DFT results

TiCu₂Rb₂S₄ in P4₂/mcm by PBEsol => mean atomic volume 22.2 Å³ per atom; vs lab value: volume 22.95 Å³/atom (153 K, diffraction)